First-principles data

formula & space group & case & method & remark & result & lab value \\
\hline
BeLiB & #11 & - & r²SCAN+rVV10 & - & volume 10.5 Å³/atom & - \\
ZnAgZr & #187 & - & LDA+SOC & - & mean Fermi velocity 4.027 10⁵ m/s & - \\
AlPt$_{2}$ & #51 & under biaxial strain of -2% in the (100) plane & PBEsol & - & density of states within about 0.4 eV of the Fermi level 0.239 states/eV per atom; energy relative to the unstrained cell 14.93 meV/atom; mean in-plane stress, positive in tension -8.344 GPa & - \\
RuTiYSi$_{2}$ & #119 & - & r2SCAN & - & states at the Fermi level per eV per atom of its element (Y 4d) 0.28; states at the Fermi level per eV per atom of its element (Ti 3d) 0.50; states at the Fermi level per eV per atom of its element (Ru 4d) 0.46; states at the Fermi level per eV per atom of its element (Si 3p) 0.12 & - \\
sapphire (aluminum(III) oxide) & - & Hf-Hf pair (Hf$_{Al}$–Hf$_{Al}$) & PBE0 & some electrons of Hf_Al–Hf_Al(-3) may be the host's own; some electrons of Hf_Al(-2) may be the host's own & binding energy (positive if they attract) (Hf_Al(-2) + Hf_Al(-1) → Hf_Al–Hf_Al(-3)) 1.95 eV & - \\
VK$_{3}$O$_{3}$S & #11 & - & r2SCAN & - & rms displacement along one axis at 0 K (K) 0.064 Å; rms displacement along one axis at 0 K (V) 0.045 Å; rms displacement along one axis at 0 K (O) 0.073 Å; rms displacement along one axis at 0 K (S) 0.063 Å & - \\
Ba$_{2}$GeTe$_{3}$ & #15 & - & r²SCAN+rVV10 & - & field gradient Vzz (Ba) 2.07 ×10²¹ V/m²; field gradient's asymmetry (Ba) 0.34; quadrupole coupling size (Ba) 11.8 MHz; highest NQR line (Ba) 6.03 MHz; field gradient Vzz (Ge) -8.73 ×10²¹ V/m²; field gradient's asymmetry (Ge) 0.05 & - \\
FeNi3Pd & P-1 & - & HSE06 & - & calculated band gap 0.00 eV & - \\
AuSe$_{2}$O$_{5}$ & #15 & - & r²SCAN+rVV10 shifted to the HSE06 gap & - & onset of direct absorption at 10 per μm 2.04 eV; efficiency of an ideal solar cell 0.5 μm thick by direct absorption 17.5 % & - \\
amorphous Sb39Ag5Se56 & - & - & r²SCAN+rVV10 & a learned potential made the glass & electronic dielectric constant 11.3; static dielectric constant 27.5 & - \\
WTe2 & P-6m2 & holes & HSE06 + spin-orbit coupling & - & Seebeck coefficient at 600 K (doping 1e+18 per cm³) 543 μV/K; Seebeck coefficient at 600 K (doping 1e+19 per cm³) 346 μV/K; Seebeck coefficient at 600 K (doping 1e+20 per cm³) 158 μV/K; Seebeck coefficient at 600 K (doping 1e+21 per cm³) 48 μV/K & - \\
substitutional C on the Si site at the ZrSi$_{2}$(010)/Si(001) interface & - & 1.69 x 10^14 cm^-2 & HSE06 & another sort of site lies lower; a lone dopant may differ; an idealized interface; the same calculation in r2SCAN failed its lab check & electron barrier 0.51 eV; hole barrier 0.64 eV & - \\
SnAl$_{2}$FeO$_{6}$ & #1 & - & r²SCAN+U & - & energy above hull 80 meV/atom; density 5.45 g/cm³; formation energy with spin-orbit coupling -2.510 eV/atom & - \\
SnMgAsP & #24 & - & r²SCAN+rVV10 & - & lattice thermal conductivity along a at 300 K by the Boltzmann equation in r2SCAN 12.23 W/(m K); lattice thermal conductivity along b at 300 K by the Boltzmann equation in r2SCAN 12.85 W/(m K); lattice thermal conductivity along c at 300 K by the Boltzmann equation in r2SCAN 13.16 W/(m K); free path beyond which half of the heat is carried at 300 K by the Boltzmann equation in r2SCAN 203.1 nm; mean lattice thermal conductivity with one isotope of each element at 300 K by the Boltzmann equation in r2SCAN 13.14 W/(m K); share of the heat-carrying phonons' scattering that is by four-phonon collisions at 300 K by the Boltzmann equation in r2SCAN 8.9 % & - \\
UCuKS$_{4}$ & #2 & - & r2SCAN & - & net moment 0.00 μB/atom & - \\
ZnCuNi & #107 & - & r2SCAN & - & resistivity times mean free path along worst axis 9.39 ×10⁻¹⁶ Ω m² & - \\
Y$_{3}$AsTe$_{3}$ & #176 & - & r²SCAN+rVV10 & - & mean electron mass 0.41 m_e & - \\
Ti5Sn2Sb & Pbam & - & r2SCAN & - & net moment 0.15 μB/atom & - \\
FeMnBiSrO$_{6}$ & #146 & - & r²SCAN+U & - & electron density of states mass 1.0 m_e; effective density of conduction states at 300 K 2.7e+19 per cm³; distance to the next conduction band of its spin 1.42 eV; distance to the conduction bottom of the other spin 0.41 eV; hole mass 1.4 m_e; hole density of states mass 3.1 m_e & - \\
PtScP & #62 & n-type carriers & HSE06 + spin-orbit coupling & - & highest power factor over relaxation time (300 K) 3.4 ×10¹⁰ W/(m K² s); highest power factor over relaxation time (600 K) 9.4 ×10¹⁰ W/(m K² s); highest power factor over relaxation time (900 K) 15 ×10¹⁰ W/(m K² s) & - \\
Cd3Zn2S2Te3 & Imm2 & - & r2SCAN & - & energy of formation -0.65 eV/atom & - \\
ordered W$_{0.5}$Mo$_{0.5}$SSe & #12 & two-dimensional structure, 3 ML & r²SCAN+D3(BJ) & doubtful & surface ionization energy 4.74 eV & - \\
half-Heusler SnPdHf & - & - & r2SCAN & - & calculated band gap 0.48 eV & - \\
Bi$_{5}$TiLa$_{3}$ & #193 & - & r²SCAN+rVV10 & - & nearest neighbours (Ti–Bi) 2.93 Å; nearest neighbours (Bi–Bi) 3.23 Å; nearest neighbours (La–Bi) 3.27 Å & - \\
PbZr$_{3}$O & #63 & - & r2SCAN & - & field gradient Vzz (Pb) 16.3 ×10²¹ V/m²; field gradient's asymmetry (Pb) 0.88; field gradient Vzz (O) 1.40 ×10²¹ V/m²; field gradient's asymmetry (O) 0.99; quadrupole coupling size (O) 0.868 MHz; highest NQR line (O) 0.230 MHz & - \\
Co$_{2}$Sm$_{3}$Ge$_{4}$ & #12 & - & r2SCAN & - & energy of formation -0.72 eV/atom & - \\
Zn$_{3}$Cd$_{2}$MgTe$_{6}$ & #6 & Te-site Cl (site 3 of 6), 1 of 12 replaced & r2SCAN & - & calculated widest gap near the Fermi level 1.298 eV; calculated gap between filled and empty levels 0.000 eV & - \\
Cu(C2SO4F3)2·4H2O & P-1 & - & r²SCAN+U+rVV10 & - & volume 10.4 Å³/atom & volume = 11.55 Å³/atom (293 K, diffraction) \\
a-As$_{16}$Ge$_{36}$Se$_{17}$Te$_{31}$ & - & - & r²SCAN with HSE06's shift & a learned potential made the glass & refractive index at 1550 nm 3.928 & - \\
Sc4SiS2 & Cmcm & - & r2SCAN & - & ratio of the second-greatest to the greatest of the three principal plasma energies 0.89; share of sunlight that a flat surface absorbs 52 %; transmittance of daylight through a film 10 nm thick 36 %; plasmonic quality −ε1/ε2 at 633 nm 0.00; reflectance at 633 nm 39 %; contrast of the reflectance between polarisations at 633 nm 8 points & - \\
Sn7Pb2Si5 & R3m & on the lattice of Sn7Ge2Si5 & BEEF-vdW & - & density of states within about 0.4 eV of the Fermi level 0.165 states/eV per atom & - \\
scandium dioxide & #12 & - & r2SCAN & - & vibrational free energy (50 K) 75 meV/atom; vibrational free energy (100 K) 74 meV/atom; vibrational free energy (200 K) 69 meV/atom; vibrational free energy (298 K) 57 meV/atom; vibrational free energy (600 K) -13 meV/atom; vibrational free energy (1000 K) -162 meV/atom & - \\